Computed values

compound; space group; system; functional; result; experiment
chalcopyrite ZnSnP2; I-42d; -; PET-OMAD-S (machine-learned potential); "lowest Γ-point phonon frequency excluding acoustic modes (imaginary reported as negative) 78.77 1/cm; average linear thermal expansion coefficient at room temperature 4.875 ×10⁻⁶ K⁻¹; macroscopic Grüneisen parameter at room temperature 0.613; constant-pressure heat capacity at room temperature 89.92 J/(mol K); 298.15 K entropy 120.96 J/(mol K)"; standard entropy = 138.6 J/(mol K)
AlB2-type NbB2; P6/mmm; -; PET-OMAD-S (machine-learned potential); 298.15 K entropy 40.71 J/(mol K); standard entropy = 39 J/(mol K) (298 K)
L12 Pt3Sn; Pm-3m; pressure: 6 GPa; PET-OMAD-S (machine-learned potential); "lowest Γ-point phonon frequency excluding acoustic modes (imaginary reported as negative) 98.52 1/cm; average linear thermal expansion coefficient at room temperature 11.78 ×10⁻⁶ K⁻¹; macroscopic Grüneisen parameter at room temperature 3.153; constant-pressure heat capacity at room temperature 100.04 J/(mol K); 298.15 K entropy 164.32 J/(mol K)"; -
LuScNi2B8; Amm2; -; PBEsol, quasi-harmonic to first order, at constant pressure, with the electrons' part, if any; isobaric heat capacity C_p at room temperature (PBEsol) 203 J/(mol K); -
HoAs; Fm-3m; -; PBEsol, quasi-harmonic to first order, at constant pressure; isobaric heat capacity C_p at room temperature (PBEsol) 48.8 J/(mol K); -
LiPrBr2; P63/mmc; -; PBEsol, quasi-harmonic to first order, at constant pressure; isobaric heat capacity C_p at room temperature (PBEsol) 102.0 J/(mol K); -
CaF2; Pnma; -; r2SCAN, harmonic; "r2SCAN ratio of the top to the bottom of the first phonon gap (1 if gapless) 1; vibrational zero-point energy at the r²SCAN level 47.6 meV atom⁻¹; vibrational contribution to the entropy at 298 K using the r²SCAN functional 70.8 J/(mol K)"; CaF2 (Fm-3m): standard entropy = 68.87 J/(mol K)
CsCl-type CsBr; Pm-3m; pressure: 8 GPa; DFT-PBEsol; "average linear thermal expansion coefficient at room temperature 13.82 ×10⁻⁶ K⁻¹; macroscopic Grüneisen parameter at room temperature 1.581; constant-pressure heat capacity at room temperature 49.84 J/(mol K); 298.15 K entropy 91.04 J/(mol K)"; "CsBr (CsCl structure, Pm-3m) at ambient pressure: linear thermal expansion coefficient = 46.5 10⁻⁶/K (283 K, dilatometer), Grüneisen parameter = 1.956 (300 K); CsBr (Pm-3m) at ambient pressure: heat capacity = 52.18 J/(mol K) (298.15 K), standard entropy = 113 J/(mol K) (298 K)"
Ba2TiOF6; Cc; -; a learned potential, quasi-harmonic to first order, at constant pressure, on a structure that the potential relaxed and DFT didn't; constant-pressure heat capacity at room temperature from a machine-learning potential 218 J/(mol K); -
rock-salt KBr; Fm-3m; at 3 GPa; DFT-PBEsol; "constant-pressure heat capacity at room temperature 49.70 J/(mol K); 298.15 K entropy 86.52 J/(mol K)"; "KBr (Fm-3m) at ambient pressure: heat capacity = 52.3 J/(mol K) (300 K); KBr (cubic, Fm-3m) at ambient pressure: standard entropy = 95.9 J/(mol K) (298 K)"
rhombohedral Bi; R-3m; -; PET-OMAD-S (machine-learned potential); "lowest Γ-point phonon frequency excluding acoustic modes (imaginary reported as negative) 64.01 1/cm; average linear thermal expansion coefficient at room temperature 10.79 ×10⁻⁶ K⁻¹; macroscopic Grüneisen parameter at room temperature 0.910; constant-pressure heat capacity at room temperature 24.89 J/(mol K); 298.15 K entropy 54.98 J/(mol K)"; linear thermal expansion coefficient = 13 10⁻⁶/K (at STP), Grüneisen parameter = 1.14 (298 K, from measured expansion, compressibility, heat capacity), heat capacity = 26 J/(mol K) (273 to 373 K, mean over range), standard entropy = 56.7 J/(mol K) (298.15 K, evaluated compilation)
ordered K0.25Na0.75Br; Pm-3m; -; PET-OMAD-S (machine-learned potential); "average linear thermal expansion coefficient at room temperature 44.14 ×10⁻⁶ K⁻¹; macroscopic Grüneisen parameter at room temperature 1.838; constant-pressure heat capacity at room temperature 52.38 J/(mol K); 298.15 K entropy 92.72 J/(mol K)"; -
Cs2NaIrI6; P-3m1; element: Cs; a learned potential, harmonic, on a structure that the potential relaxed and DFT didn't; "upper-to-lower edge frequency ratio of the lowest phonon band gap (machine-learning potential, 1 if no gap) 1.24; zero-point energy from a machine-learned potential 16.5 meV atom⁻¹; vibrational contribution to the entropy at T = 298 K (ML potential) 514 J/(mol K); average vibrational frequency of Cs from a machine-learning potential 46 1/cm; MLIP-predicted per-axis RMS thermal displacement of Cs atoms at 298 K 0.207 angstrom"; -
YGeB; I41md; -; a learned potential, quasi-harmonic to first order, at constant pressure, on a structure that the potential relaxed and DFT didn't; constant-pressure heat capacity at room temperature from a machine-learning potential 65.1 J/(mol K); -
CaPb3; Pm-3m; -; DFT-PBEsol; "average linear thermal expansion coefficient at room temperature 20.93 ×10⁻⁶ K⁻¹; macroscopic Grüneisen parameter at room temperature 1.908; constant-pressure heat capacity at room temperature 103.00 J/(mol K); 298.15 K entropy 209.08 J/(mol K)"; -
Sr2N; P-3m1; -; PBEsol, harmonic; "ratio of upper to lower edge frequency of the lowest phonon band gap (PBEsol, 1 if no gap) 1.25; phonon zero-point energy (ZPE) with the PBEsol functional 33.0 meV atom⁻¹; PBEsol vibrational entropy S_vib at 298 K 101.4 J/(mol K); PBEsol harmonic phonon heat capacity C_V at 298 K 69.3 J/(mol K)"; -
defect chalcopyrite CdGa2S4; I-4; -; DFT-PBEsol; "average linear thermal expansion coefficient at room temperature 7.892 ×10⁻⁶ K⁻¹; macroscopic Grüneisen parameter at room temperature 0.579; constant-pressure heat capacity at room temperature 157.85 J/(mol K); 298.15 K entropy 213.43 J/(mol K)"; heat capacity = 162 J/(mol K) (300 K), standard entropy = 226.1 J/(mol K) (298 K, heat capacity integration)
half-Heusler MgNiSb; F-43m; -; DFT-PBEsol; "average linear thermal expansion coefficient at room temperature 13.14 ×10⁻⁶ K⁻¹; macroscopic Grüneisen parameter at room temperature 1.695; constant-pressure heat capacity at room temperature 72.33 J/(mol K); 298.15 K entropy 94.89 J/(mol K)"; -
α′-Ag3In; Pm-3m; at 7.5 GPa; DFT-PBEsol; "lowest Γ-point phonon frequency excluding acoustic modes (imaginary reported as negative) 115.2 1/cm; average linear thermal expansion coefficient at room temperature 13.46 ×10⁻⁶ K⁻¹; macroscopic Grüneisen parameter at room temperature 2.423; constant-pressure heat capacity at room temperature 100.52 J/(mol K); 298.15 K entropy 163.68 J/(mol K)"; Ag3In (alloy, P63/mmc) at ambient pressure: linear thermal expansion coefficient = 18.63 10⁻⁶/K (343 to 523 K, thermomechanical analysis)
LaRu2In2B; P4/mmm; -; a learned potential, harmonic, at constant volume, on a structure that the potential relaxed and DFT didn't; harmonic phonon heat capacity at 298 K calculated with a machine-learned potential 134.4 J/(mol K); -
Nd2BiN; P4/nmm; -; PBEsol, quasi-harmonic to first order, at constant pressure; isobaric heat capacity C_p at room temperature (PBEsol) 93.2 J/(mol K); -
L12 LaSn3; Pm-3m; -; DFT-PBEsol; "lowest Γ-point phonon frequency excluding acoustic modes (imaginary reported as negative) 59.99 1/cm; average linear thermal expansion coefficient at room temperature 16.88 ×10⁻⁶ K⁻¹; macroscopic Grüneisen parameter at room temperature 2.063; constant-pressure heat capacity at room temperature 102.84 J/(mol K); 298.15 K entropy 190.92 J/(mol K)"; linear thermal expansion coefficient = 18.8 10⁻⁶/K (293 K)
NaTmPb2; P4/mmm; -; PBEsol, quasi-harmonic to first order, at constant pressure; isobaric heat capacity C_p at room temperature (PBEsol) 103.6 J/(mol K); -
NaHg2; P6/mmm; -; DFT-PBEsol; 298.15 K entropy 158.76 J/(mol K); standard entropy = 42 cal/(mol K) (298 K)
KNa3Al4Si4O16; I-4; -; a learned potential, harmonic, on a structure that the potential relaxed and DFT didn't; "upper-to-lower edge frequency ratio of the lowest phonon band gap (machine-learning potential, 1 if no gap) 1.04; zero-point energy from a machine-learned potential 87.9 meV atom⁻¹; vibrational contribution to the entropy at T = 298 K (ML potential) 484 J/(mol K)"; -
Ba2B6O11; Fdd2; -; r2SCAN, harmonic, at constant volume; r2SCAN harmonic phonon heat capacity at 298 K 258 J/(mol K); -
AlBNAs; R3m; -; DFT-PBEsol; 298.15 K entropy 55.76 J/(mol K); -
Ni3FeO4; C2/m; -; a learned potential, quasi-harmonic to first order, at constant pressure, on a structure that the potential relaxed and DFT didn't; constant-pressure heat capacity at room temperature from a machine-learning potential 165.6 J/(mol K); -
Mg2AsN3; Cc; -; PET-MAD, harmonic (on a structure that the potential relaxed and DFT didn't); "upper-to-lower edge frequency ratio of the lowest phonon band gap (machine-learning potential, 1 if no gap) 1.09; zero-point energy from a machine-learned potential 81.7 meV atom⁻¹; vibrational contribution to the entropy at T = 298 K (ML potential) 85.8 J/(mol K); harmonic phonon heat capacity at 298 K calculated with a machine-learned potential 103.2 J/(mol K)"; -
Zr5CuSn3; P63/mcm; -; PET-OMAD, by thermodynamic integration; "melting point predicted by a universal machine-learning interatomic potential 2057 K; heat of fusion by a universal potential 323.1 kJ/mol; relative volume change upon melting from a universal machine-learning interatomic potential 6.2 %"; -
rutile GeO2; -; -; DFT-PBEsol; "average linear thermal expansion coefficient at room temperature 5.592 ×10⁻⁶ K⁻¹; macroscopic Grüneisen parameter at room temperature 1.224; constant-pressure heat capacity at room temperature 52.35 J/(mol K); 298.15 K entropy 42.30 J/(mol K)"; linear thermal expansion coefficient = 4.51 10⁻⁶/K (tetragonal, 300 K, directional average), Grüneisen parameter = 1.166 (rutile, 293 K, thermal, from Hill average bulk modulus, ultrasonic pulse), heat capacity = 50.166 J/(mol K) (tetragonal, 298 K), standard entropy = 39.71 J/(mol K) (tetragonal, 298 K)
zinc-blende AlP; F-43m; -; DFT-PBEsol; "average linear thermal expansion coefficient at room temperature 2.896 ×10⁻⁶ K⁻¹; macroscopic Grüneisen parameter at room temperature 0.452; constant-pressure heat capacity at room temperature 41.32 J/(mol K); 298.15 K entropy 42.46 J/(mol K)"; linear thermal expansion coefficient = 4.5 10⁻⁶/K (zinc blende), heat capacity = 42 J/(mol K) (298 K), standard entropy = 47.3 J/(mol K) (zincblende, 298.15 K)